Computed values

We ran r²SCAN on Bi6VO12 (space group R-3) and found that its net magnetization is 0.0 Bohr magnetons per atom.
We ran r²SCAN on O3Sr2Ti (space group Immm) and found that its net magnetization is 0.0 Bohr magnetons per atom.
When Co3Al2 (space group I4/mmm) is calculated with PBEsol (remark: the magnetic order is undecided), the net magnetization is 0.5 Bohr magnetons per atom.
We ran HSE12s on cubic perovskite FeO3Sr (space group Pm-3m) (FM configuration) and found that its net magnetization is 0.8 Bohr magnetons per atom. Measurements on FeO3Sr (Pm-3m) find a saturation moment per atom of 0.7 μB (in a saturating field, 4 K, pulsed-field magnetization along [111]).
We ran r²SCAN on CrNa2PuS4 (space group P2/m) and found that its net magnetization is 0.0 Bohr magnetons per atom.
We ran r²SCAN on B12Ca3Si4 (space group Cmmm) and found that its net magnetization is 0.0 Bohr magnetons per atom.
We ran TM on MnPt2Sc (space group P4/mmm) (ε_biax = -3.6% in the (001) plane, all other strains zero) and found that its net magnetization is 1.0 Bohr magnetons per atom.
We ran r2SCAN+rVV10 on BiMn5Pb4Te10 (space group C2/m) and found that its net magnetization is 0.0 Bohr magnetons per atom.
When Cl9K2Nb3 (space group C2/m) is calculated with HSE06, the net magnetization is 0.0 Bohr magnetons per atom.
When In2Ni2O7 (space group Fd-3m) is calculated with r2SCAN+U, the net magnetization is 0.0 Bohr magnetons per atom.
We ran PBEsol+SOC on TiPd5Si4 (space group P4/mmm) (on the lattice of TiRu5Si4) and found that its net magnetization is 0.0 Bohr magnetons per atom.
When NpO6TlW (space group C2/m) is calculated with r²SCAN, the net magnetization is 0.2 Bohr magnetons per atom.
When Ag2CoCu2 (space group I4/mmm) (+2% (001) biaxial strain) is calculated with PBEsol, the net magnetization is 0.3 Bohr magnetons per atom.
We ran r2SCAN+U on F6SnZn (space group R-3) and found that its net magnetization is 0.0 Bohr magnetons per atom.
We ran HSE06 on La2O7Pb4 (space group P-1) and found that its net magnetization is 0.0 Bohr magnetons per atom.
When Ni6TiZn (space group Cmmm) (lattice parameters set to ZrTiNi6 values) is calculated with r2SCAN+rVV10, the net magnetization is 0.2 Bohr magnetons per atom.